DFT results

When SnP₂S₆ in R3 is calculated with r2SCAN+rVV10 shifted to the HSE06 gap, the n(0) is 2.55, the high-frequency relative permittivity is 6.52, the optical constant n at 589 nm is 2.77, the birefringence in the long-wavelength limit is 0.283, the birefringence at a wavelength of 589 nm is 0.364 and the threshold energy for direct absorption of 1 per micrometer is 2.41 eV. Experimentally, it has an electronic permittivity of 6.645 (single crystal, in the basal plane, constant term A).